Calculated properties

HSE06 gives Rb₄Pb₃Sn (P4̄3n, No. 218) a calculated band gap of 0.98 eV.
HSE06 predicts that TaSF₃ (Immm, No. 71) has a calculated band gap of 2.69 eV.
PBE predicts that AlBP₂ (P4̄m2, No. 115) has a calculated band gap of 0.77 eV.
Experimentally, BaGa2GeSe6 (alloy, R3) has a band gap of 2.22 eV. GW (G₀W₀@r2SCAN) predicts that BaGa2GeSe6 (P1) (start: r²SCAN) has a calculated band gap of 3.21 eV.
HSE06+D3 predicts that LiSbTe2 (R-3m) has a calculated band gap of 0.88 eV.
PBE gives Ta₄Co₂Cu₃Al₃ (Amm2, No. 38) a calculated band gap of 0.00 eV.
PBE gives a CdZrCSe(112̄0) slab (P3m1, No. 156) (slab thickness = 6.0 Å) a calculated band gap of 1.02 eV.
HSE06 gives Ta₂Mo₂O₁₁ (R3̄m, No. 166) a calculated band gap of 4.06 eV.
HSE06 gives Pb₃Br₂F₄ (I4/mmm, No. 139) a calculated band gap of 3.97 eV.
TPSS gives a sheet of CoIrCl6 (+0.75% biaxial strain in its plane) a calculated band gap of 1.11 eV.
PBEsol predicts that Ti₃Ta₂Sb (P4/mmm, No. 123) has a calculated band gap of 0.00 eV.
HSE06 predicts that RbLaTi2O6 (Amm2) has a calculated band gap of 3.61 eV.